Formula  Symmetry  Functional  Result  experiment
39H-silicon carbide  -  r²SCAN  calculated least direct gap 3.45 eV  SiC (3C, F-43m): smallest direct gap = 6.0 eV (298 K)
copper iron selenide (CuFeSe2)  #111  OFR2  calculated least direct gap 0.61 eV  -
NaCoF3  Cmcm  r2SCAN+U  calculated least direct gap 3.84 eV  -
NaMgPdCl6  #15  r²SCAN  calculated least direct gap 0.48 eV  -
BaCr2Se4  #59  HSE  calculated least direct gap 1.74 eV  -
Li2CuInF8  #65  HSE  calculated least direct gap 3.62 eV  -
ordered CdAs0.5P0.5  #14  HSE  calculated least direct gap 1.07 eV  -
ferroelectric perovskite cadmium titanate  #33  HSEsol  calculated least direct gap 3.94 eV; calculated band gap with spin-orbit coupling 3.93 eV; density 6.48 g/cm³; energy above competing phases 29 meV/atom  CdTiO3 (orthorhombic, Pnma): density = 6.5 g/cm³ (298 K); CdTiO3 (phase not stated): band gap = 2.8 eV; CdTiO3 (Pnma): band gap = 2.8 eV (powder, diffuse reflectance)